DFT results

non-crystalline Se₆₃Ge₂₂S₁₅; r2SCAN with HSE06's shift (remark: a learned potential made the glass); RI at 1550 nm 2.345
TeO2 (P-1); r2SCAN and r2SCAN+rVV10; optical permittivity ε_opt 4.88; ionic permittivity 16.9; refractive index 2.21; refractive index anisotropy (Δn) 0.400; R (below Eg) 0.142; electronic part of the polarisability (αel) 6.07 Å³ per formula unit [expt.: TeO2 (P41212): refractive index = 2.35; TeO2 (alpha, tetragonal paratellurite, P41212): electronic permittivity = 5.38 (single crystal, along c, 300 K, FT-IR reflectance); TeO2 (tellurite, Pbca): size of the birefringence = 0.35 (single crystal, at 671 nm)]
Mg-Ni-Bi compound Mg₄NiBi (C2/c); r2SCAN; bulk resistivity times mean free path along the axis where the product is largest 40.8 ×10⁻¹⁶ Ω m²
CaCuAs (P63/mmc); HSE06+SOC; intrinsic carrier concentration at 300 K 1.6e+15 per cm³; intrinsic carrier concentration at 600 K 5.1e+17 per cm³; intrinsic carrier concentration at 900 K 5e+18 per cm³